MgPtAl (Pnma); r2SCAN meta-GGA; mean Bader charge (Mg): 1.61 e; mean Bader charge (Pt): -3.45 e; mean Bader charge (Al): 1.84 e
Sc$_2$FeRh$_5$B$_2$ (P4/mbm, No. 127); r2SCAN meta-GGA; volume: 13.1 Å³ per atom [measured: volume = 13.13 Å³/atom (diffraction)]
Ba$_2$Ni$_2$Al (C2/c, No. 15); r2SCAN meta-GGA (remark: metallic, and in good metals electrons carry most of the heat); bulk over shear modulus: 2.50; longitudinal sound speed: 2.87 km/s; transverse sound speed: 1.46 km/s; mean sound speed: 1.64 km/s; Debye temperature: 165 K; minimum lattice thermal conductivity: 0.37 W/(m K)
C14 FeBe$_2$ (P6$_3$/mmc, No. 194); r2SCAN meta-GGA; resistivity times mean free path along worst axis: 14.1 ×10⁻¹⁶ Ω m²; spin polarisation of current: 47 %
LaCoC2 (Cc), holes; HSE06 + SOC; highest power factor over relaxation time (300 K): 16 ×10¹⁰ W/(m K² s); highest power factor over relaxation time (600 K): 29 ×10¹⁰ W/(m K² s); highest power factor over relaxation time (900 K): 38 ×10¹⁰ W/(m K² s)
NaNS2O4F2 (P21/c); r2SCAN meta-GGA; elastic constant (C11): 12.5 GPa; elastic constant (C12): 7.0 GPa; elastic constant (C13): 8.4 GPa; elastic constant (C22): 26.6 GPa; elastic constant (C23): 18.8 GPa; elastic constant (C33): 23.6 GPa
ordered Mg$_{0.25}$Zn$_{0.75}$Te (I$\bar{4}$2m, No. 121); r2SCAN meta-GGA; lattice thermal conductivity in its best direction at 300 K by the Boltzmann equation in r2SCAN: 12.70 W/(m K)
CaLa$_2$Au$_8$ (C2/m, No. 12); r2SCAN meta-GGA; states at the Fermi level: 0.27 per eV per atom
AgGeP (R3m, No. 160); DFT (PBEsol); energy of formation: 0.05 eV per atom
a-SiO$_x$N$_y$ (N/(N+O) = 0.26); r²SCAN+rVV10 (remark: a learned potential made the glass; the cells have voids); density: 2.44 g/cm³
ordered Mg$_2$In$_{2.5}$Ga$_{0.5}$ (P4/mmm, No. 123); r2SCAN meta-GGA; field gradient Vzz (Ga): -1.11 ×10²¹ V/m²; field gradient's asymmetry (Ga): 0.00; quadrupole coupling size (Ga): 4.60 MHz; highest NQR line (Ga): 2.30 MHz
V$_3$Nb$_7$ (C2/m, No. 12); SevenNet-l3i5 (machine-learned potential) (remark: without LO-TO splitting); top optical phonon: 221 cm⁻¹